Calculated properties

According to r²SCAN, AuSb2O6 in P21/c has an energy above hull (E_hull) of 95 meV atom⁻¹, an E_coh of 3.87 eV per atom, an electronic density of states at the Fermi level N(EF) of 0.10 per eV per atom, an unrenormalized Sommerfeld coefficient γ0 of 2.07 mJ/(mol K²), a mass per unit volume of 8.03 g/cm³ and a formation enthalpy with spin-orbit coupling of -1.024 eV per atom. According to r²SCAN, LaMg2Pd2Ga2 in R-3m has an energy above hull (E_hull) of 96 meV atom⁻¹, an E_coh of 3.70 eV per atom, an electronic density of states at the Fermi level N(EF) of 0.50 per eV per atom, an unrenormalized Sommerfeld coefficient γ0 of 8.19 mJ/(mol K²) and a mass per unit volume of 6.34 g/cm³. At the PBEsol+DMFT level, V3Co2 in P4/mmm, tetragonal shows a Sommerfeld constant of 51.45 mJ/(mol K²). According to r²SCAN+rVV10, Cu2SiTe4 in P-42m, tetragonal has an energy above hull (E_hull) of 62 meV atom⁻¹, an E_coh of 3.34 eV per atom, an electronic density of states at the Fermi level N(EF) of 0.65 per eV per atom, an unrenormalized Sommerfeld coefficient γ0 of 10.71 mJ/(mol K²), a mass per unit volume of 5.84 g/cm³ and a formation enthalpy with spin-orbit coupling of -0.043 eV per atom. According to r²SCAN, Ca2Ga in P-62m, hexagonal has an energy above hull (E_hull) of 47 meV atom⁻¹, an E_coh of 2.69 eV per atom, an electronic density of states at the Fermi level N(EF) of 0.75 per eV per atom, an unrenormalized Sommerfeld coefficient γ0 of 5.28 mJ/(mol K²) and a mass per unit volume of 2.78 g/cm³. According to r²SCAN, Sc6PdTe2 in P-62m, hexagonal has an energy above hull (E_hull) of 7 meV atom⁻¹, an E_coh of 4.48 eV per atom, an electronic density of states at the Fermi level N(EF) of 1.02 per eV per atom, an unrenormalized Sommerfeld coefficient γ0 of 21.69 mJ/(mol K²), a mass per unit volume of 5.24 g/cm³ and a formation enthalpy with spin-orbit coupling of -0.825 eV per atom. According to r²SCAN, BaSrCa4 in F-43m, cubic has an energy above hull (E_hull) of 0.0 meV atom⁻¹, an E_coh of 2.04 eV per atom, an electronic density of states at the Fermi level N(EF) of 0.38 per eV per atom, an unrenormalized Sommerfeld coefficient γ0 of 5.34 mJ/(mol K²) and a mass per unit volume of 2.08 g/cm³. At the PBEsol+DMFT level, W4TiC5 in Amm2, orthorhombic shows a Sommerfeld constant of 15.72 mJ/(mol K²). According to PET-MAD, harmonic, on a structure that the potential relaxed and DFT didn't, Ta2ON2 in Cmc2_1, orthorhombic has an edge ratio ν_high/ν_low of the lowest-lying vibrational band gap predicted by an ML potential (1 for a gapless spectrum) of 1.09, a MLIP zero-point energy E_ZPE of 69.2 meV atom⁻¹ and a MLIP vibrational entropy S_vib at 298 K of 94.0 J/(mol K). According to r²SCAN, harmonic, Ca2Sb2O7 in Fd-3m, cubic has a r2SCAN ratio of the top to the bottom of the first phonon gap (1 if gapless) of 1.01, a zero-point energy (r2SCAN) of 69.3 meV atom⁻¹ and a S_vib(298 K, r2SCAN) of 195 J/(mol K). According to r²SCAN, Cs2KZnF6 in Fm-3m, cubic has an energy above hull (E_hull) of 0.0 meV atom⁻¹, an E_coh of 3.55 eV per atom, an electronic density of states at the Fermi level N(EF) of 0.82 per eV per atom, an unrenormalized Sommerfeld coefficient γ0 of 19.3 mJ/(mol K²) and a mass per unit volume of 4.41 g/cm³. At the r²SCAN level, Cs2PtTeO6 in P-3m1, trigonal shows a heat capacity at 50 K and constant volume of 66 J/(mol K), a heat capacity at 100 K and constant volume of 100 J/(mol K), a heat capacity at 200 K and constant volume of 159 J/(mol K), a heat capacity at 298 K and constant volume of 195 J/(mol K), a heat capacity at 600 K and constant volume of 232 J/(mol K) and a heat capacity at 1000 K and constant volume of 243 J/(mol K). According to r²SCAN+rVV10, La5Se6 in C2/m, monoclinic has an energy above hull (E_hull) of 38 meV atom⁻¹, an E_coh of 5.67 eV per atom, an electronic density of states at the Fermi level N(EF) of 0.49 per eV per atom, an unrenormalized Sommerfeld coefficient γ0 of 12.8 mJ/(mol K²) and a mass per unit volume of 5.81 g/cm³. At the r²SCAN level, D022 VNi3 shows a S_vib at 50 K of 3.6 J/(mol K), a S_vib at 100 K of 23.6 J/(mol K), a S_vib at 200 K of 70.4 J/(mol K), a S_vib at 298 K of 104.8 J/(mol K), a S_vib at 600 K of 171.6 J/(mol K) and a S_vib at 1000 K of 221.6 J/(mol K). At the PBEsol+DMFT level, Ta2Ti2CN3 in P3m1 shows a Sommerfeld constant of 18.640 mJ/(mol K²). According to r²SCAN, antiperovskite La3InC has an energy above hull (E_hull) of 5 meV atom⁻¹, an E_coh of 4.82 eV per atom, an electronic density of states at the Fermi level N(EF) of 0.55 per eV per atom, an unrenormalized Sommerfeld coefficient γ0 of 6.50 mJ/(mol K²) and a mass per unit volume of 6.23 g/cm³. At the r²SCAN level, BaSr2(PO4)2 in R-3m shows a heat capacity at 50 K and constant volume of 53 J/(mol K), a heat capacity at 100 K and constant volume of 118 J/(mol K), a heat capacity at 200 K and constant volume of 188 J/(mol K), a heat capacity at 298 K and constant volume of 229 J/(mol K), a heat capacity at 600 K and constant volume of 287 J/(mol K) and a heat capacity at 1000 K and constant volume of 309 J/(mol K). At the PBEsol+DMFT level, Rh2Co in C2/m shows a Sommerfeld constant of 28.038 mJ/(mol K²). According to r²SCAN, K4LaNb5O15 in C2/m, monoclinic has an energy above hull (E_hull) of 0.0 meV atom⁻¹, an E_coh of 6.18 eV per atom, an electronic density of states at the Fermi level N(EF) of 0.17 per eV per atom, an unrenormalized Sommerfeld coefficient γ0 of 10.0 mJ/(mol K²) and a mass per unit volume of 5.15 g/cm³. According to r²SCAN, CaMg2Rh3O8 in R3m, rhombohedral has an energy above hull (E_hull) of 61 meV atom⁻¹, an E_coh of 5.01 eV per atom, an electronic density of states at the Fermi level N(EF) of 0.09 per eV per atom, an unrenormalized Sommerfeld coefficient γ0 of 2.9 mJ/(mol K²) and a mass per unit volume of 5.35 g/cm³. At the r²SCAN+rVV10 level, a-As34Ga24Se42 (remark: a learned potential made the glass) shows a vibrational entropy (300 K) of 4.59 k_B per atom and a phonon zero-point energy of 28.3 meV atom⁻¹. At the r²SCAN, harmonic level, CaAg2Al3 in P6/mmm shows a r2SCAN ratio of the top to the bottom of the first phonon gap (1 if gapless) of 1.12, a zero-point energy (r2SCAN) of 32.8 meV atom⁻¹ and a S_vib(298 K, r2SCAN) of 198.0 J/(mol K). At the r²SCAN level, Ba2ZnGa4Si3 in P-4m2 shows an energy above hull (E_hull) of 81 meV atom⁻¹, an E_coh of 3.42 eV per atom, an electronic density of states at the Fermi level N(EF) of 0.26 per eV per atom, an unrenormalized Sommerfeld coefficient γ0 of 6.0 mJ/(mol K²) and a mass per unit volume of 5.41 g/cm³. According to r²SCAN, CrCu5Ga2 in P4/mmm, tetragonal has an energy above hull (E_hull) of 56 meV atom⁻¹, an E_coh of 3.62 eV per atom, an electronic density of states at the Fermi level N(EF) of 0.28 per eV per atom, an unrenormalized Sommerfeld coefficient γ0 of 5.28 mJ/(mol K²) and a mass per unit volume of 8.36 g/cm³. At the r²SCAN level, UNpN2 in R-3m, rhombohedral shows an energy above hull (E_hull) of 0.0 meV atom⁻¹, an E_coh of 6.40 eV per atom, an electronic density of states at the Fermi level N(EF) of 0.53 per eV per atom, an unrenormalized Sommerfeld coefficient γ0 of 5.04 mJ/(mol K²), a mass per unit volume of 14.16 g/cm³ and a formation enthalpy with spin-orbit coupling of -1.583 eV per atom. According to r²SCAN, Mg2ZnGa3 in Cm, monoclinic has an energy above hull (E_hull) of 32 meV atom⁻¹, an E_coh of 2.36 eV per atom, an electronic density of states at the Fermi level N(EF) of 0.20 per eV per atom, an unrenormalized Sommerfeld coefficient γ0 of 2.82 mJ/(mol K²) and a mass per unit volume of 4.92 g/cm³. According to PBEsol+DMFT, PdTe in Cmcm, orthorhombic has a Sommerfeld constant of 1.950 mJ/(mol K²). In experiments on PdTe (P63/mmc), the Sommerfeld coefficient is 6.3 mJ/(mol K²) (below 10 K, from the heat capacity, on a polycrystal). At the r²SCAN+rVV10 level, a-Te0.5Ge0.25Si0.25 (remark: a learned potential made the glass) shows a vibrational entropy (300 K) of 4.79 k_B per atom and a phonon zero-point energy of 30.2 meV atom⁻¹. According to PBEsol+DMFT, VTaGe4 in P-1 has a Sommerfeld constant of 5.790 mJ/(mol K²). At the r²SCAN level, Nb3Sb2Te5 in I-43m shows a S_vib at 50 K of 32 J/(mol K), a S_vib at 100 K of 117 J/(mol K), a S_vib at 200 K of 256 J/(mol K), a S_vib at 298 K of 348 J/(mol K), a S_vib at 600 K of 518 J/(mol K) and a S_vib at 1000 K of 644 J/(mol K). According to r²SCAN, Mg2AuAs in Amm2, orthorhombic has an energy above hull (E_hull) of 141 meV atom⁻¹, an E_coh of 2.96 eV per atom, an electronic density of states at the Fermi level N(EF) of 0.26 per eV per atom, an unrenormalized Sommerfeld coefficient γ0 of 2.44 mJ/(mol K²), a mass per unit volume of 6.89 g/cm³ and a formation enthalpy with spin-orbit coupling of -0.541 eV per atom. At the r²SCAN+rVV10 level, Al3Te3I in Pnma, orthorhombic shows a heat capacity at 50 K and constant volume of 70.0 J/(mol K), a heat capacity at 100 K and constant volume of 110.6 J/(mol K), a heat capacity at 200 K and constant volume of 148.4 J/(mol K), a heat capacity at 298 K and constant volume of 161.0 J/(mol K), a heat capacity at 600 K and constant volume of 170.8 J/(mol K) and a heat capacity at 1000 K and constant volume of 173.6 J/(mol K).